Computed values

Au$_{3}$Sr$_{5}$ (I4/mcm) by r²SCAN -> partial DOS of Sr 4d states at E$_{F}$ per eV and Sr atom 0.58, partial DOS of Au 5d states at E$_{F}$ per eV and Au atom 0.039
C$_{18}$H$_{30}$O$_{24}$Zn$_{3}$ (C2) by r2SCAN+SOC -> band gap E$_{g}$ including spin-orbit coupling (r2SCAN) 3.63 eV
BeZnSn2As4 (I-42m), at 600 K by r²SCAN -> third-order force as a percentage of the second-order force for classical thermal displacements 24, 100 × τ$_{4ph}$⁻¹/τ$_{total}$⁻¹ for heat-carrying modes 18, percent of lattice heat conduction due to interband phonon tunneling 1
Mg$_{7}$Ca$_{6}$ (R$\bar{3}$m) by r²SCAN -> energy width ΔE of the hyperbolic window 0.00 eV, mean imaginary dielectric constant ε₂ due to interband transitions at wavelengths of 800 to 2500 nm 28
CuPt-ordered Ga$_{2}$AsP, P$_{\mathrm{Ga}}$ center, under growth conditions most conducive to the defect, on the 3a site at (0, 0, 0) by r2SCAN with HSE06 band edges -> formation energy (E$_{F}$ = E$_{g}$/2) 2.31 eV
Fe2 Ge2 Sm1 (No. 139) by r²SCAN -> atomic volume 17.2 A^3/atom
CeKRbCl$_{6}$ (P$\bar{3}$1c) by r2SCAN+rVV10 -> absolute value of the nuclear quadrupole coupling constant of potassium 1.25 MHz, highest K NQR frequency 0.626 MHz, EFG V$_{zz}$ (Ce) 2.19 ×10²¹ V/m², quadrupole asymmetry parameter for cerium 0.00, EFG V$_{zz}$ (Cl) 3.92 ×10²¹ V/m², quadrupole asymmetry parameter for chlorine 0.26
Gd$_{3}$La$_{13}$O$_{24}$ (C2) by r²SCAN -> electron effective mass m* 0.74 m_0
Sc2Ti3Ga4 (P21/c) by r²SCAN -> m(Sc) 0.05 μB
Se-Ge-Si-As glass (20 at.% Ge, 12 at.% Si and 5 at.% As, balance Se) by r2SCAN+rVV10 (remark: a learned potential made the glass; this method failed its lab check; its conductivities tend to be low) -> Allen–Feldman (AF) thermal conductivity at room temperature 0.153 W m⁻¹ K⁻¹, thermal diffusivity D at room temperature 0.120 mm²/s
Bi$_{4}$Y$_{5}$Se (I4/m) by r2SCAN+rVV10 -> ⟨V$_{Bader}$⟩(Y) 17.2 Å^3, ⟨V$_{Bader}$⟩(Bi) 43.8 Å^3, ⟨V$_{Bader}$⟩(Se) 35.5 Å^3
ZnGeP$_{2}$ (P$\bar{4}$m2), (001) biaxial strain, ε = +1% by LDA -> atomic volume 19.6 A^3/atom [expt.: unstrained ZnGeP2 (I-42d): volume = 20.05 Å³/atom (diffraction)]
BiSbO3(SeO4) (P-3) by G₀W₀@r2SCAN -> calculated QP gap at the G0W0 level 4.68 eV
V$_{2}$MnTeO$_{7}$ (P$\bar{1}$) by r2SCAN+U -> energy above the convex hull 0.0 meV per atom, volumetric mass density 4.56 g/cc, energy of formation including the spin-orbit interaction -2.093 eV per atom
K2NaP (P63/mmc) by r2SCAN+rVV10 -> electron DOS mass m$_{de}$ 0.19 m_0, N$_{c}$ at room temperature 2e+18 cm^-3, splitting between the lowest and second-lowest conduction bands 2.15 eV, m$_{h}$* 2.8 m_0, density-of-states mass m$_{d}$* for holes 4.5 m_0, effective density of states in the valence band at room temperature 2.4e+20 cm^-3
CuAu$_{2}$Si (P4/mmm) by MACE-MPA-0 (machine-learned potential) -> elastic stiffness c11 125.9 GPa, elastic stiffness c12 112.7 GPa, elastic stiffness c13 100.0 GPa, elastic stiffness c33 203.8 GPa, elastic stiffness c44 -8.21 GPa
Cmc2$_{1}$ strontium bismuth tantalate (110) on Fm$\bar{3}$m strontium fluoride (110) by r2SCAN+rVV10 with HSE06 band edges -> barrier height for holes going from SrBi$_{2}$Ta$_{2}$O$_{9}$ to SrF$_{2}$ 2.70 eV, barrier height for electrons going from SrF$_{2}$ to SrBi$_{2}$Ta$_{2}$O$_{9}$ -2.64 eV
zinc tin gallium indium oxide glass (Zn$_{0.28}$Sn$_{0.27}$Ga$_{0.24}$In$_{0.21}$O$_{1.495}$) by r2SCAN+rVV10 (remark: a learned potential made the glass) -> gravimetric density 6.084 g/cc, Young's modulus of elasticity 106.742 GPa, average number of nearest neighbors per cation 5.038, average bond length 2.032 Å, energy of formation ΔE$_{f}$ -1.773 eV per atom
Bi2Te3-type In$_{2}$Te$_{3}$ by r2SCAN+rVV10 -> distance between the nearest indium and tellurium atoms 2.88 Å
ZrHf$_{3}$S$_{4}$Se$_{4}$ (P2/m), neutral Zr$_{\mathrm{i}}$ center, 24-atom supercell by TM -> calculated HOMO-LUMO gap 0.000 eV
ZnMo (I4/mmm) by WC -> DOS within ~0.2 eV of E$_{F}$ 0.385 states/eV per atom
rock-salt NbC (Fm-3m), +2.25% uniaxial strain along [111] by optB88-vdW -> DOS within ~0.2 eV of E$_{F}$ 0.386 states/eV per atom, average v$_{F}$ 7.684 10⁵ m/s, E(ε) − E(0) 7.132 meV per atom, stress along the uniaxial loading direction (positive for tension) 9.137 GPa
Au$_{2}$AgPSe$_{4}$ (I222), at a pressure of 1.5 GPa by HSE06 -> lowest zone-center optical phonon frequency (negative if imaginary) -36.51 cm-1
half-Heusler PtTiGe(110) slab by r²SCAN -> γ$_{surf}$ 2.13 J/m2